Calculated properties

We ran r2SCAN on Ga2PtCl6 in Fm-3m, #225 and found that its electric field gradient Vzz at the Cl site is 25.45 10²¹ V/m², its asymmetry parameter of the electric field gradient at the chlorine site is 0.00, its ³⁵Cl NQR frequency is 25.14 MHz and its ³⁵Cl nuclear quadrupole coupling constant is 50.28 MHz. We ran r²SCAN+rVV10 with independent particles and HSE06's gap, where absorption reaches 1 per μm on Sn3SiS2F6 in P31m, #157 (remark: by direct transitions alone, 0.41 eV above the indirect gap) and found that its photon energy at which the absorption coefficient reaches 1 μm⁻¹ is 2.37 eV. When PbZnF4 in I41/a is calculated with r2SCAN, the calculated direct gap Eg^dir is 5.00 eV. We ran r²SCAN+U on CrFeO3 in R3c, #161 and found that its decomposition energy ΔEd (compound minus competing phases) is 8 meV/atom. We ran r2SCAN on Ra2DyBiO6 in Fm-3m and found that its mass per unit volume is 9.33 g/cc and its decomposition energy ΔEd (compound minus competing phases) is -122 meV/atom. When In10Ca3Sb2Te in P4/mmm, #123 is calculated with r2SCAN, the solar-weighted absorptance of a planar surface is 23 %, the negative of the ratio of the real to the imaginary part of the permittivity at 532 nm is 1.26, the reflectance (532 nm) is 77 %, the daylight transmittance at a film thickness of 10 nm is 17 %, the reflectance difference between polarizations at 532 nm is 7 points and the intermediate-to-maximum principal plasma frequency ratio is 1. When CaWN3 in C2/m is calculated with r2SCAN, the m*_DOS,e is 1.77 m0, the lightest principal electron mass is 0.62 m0, the maximum directional electron effective mass is 8.39 m0, the interband spacing to the next-higher band at the electron band edge is 2.02 eV, the m*_DOS,h is 2.90 m0 and the smallest principal effective mass of holes is 0.48 m0. We ran r2SCAN on L21 SnMnPd2 and found that its largest atomic magnetic moment is 4.21 Bohr magnetons, its saturation magnetization is 0.78 T and its magnitude of the spin polarisation P at the Fermi energy is 10 %. Experimentally, it has an ordered moment of 4.23 μB (for Mn, magnetic and neutron diffraction study) and a saturation moment per atom of 1.05 μB (ground state).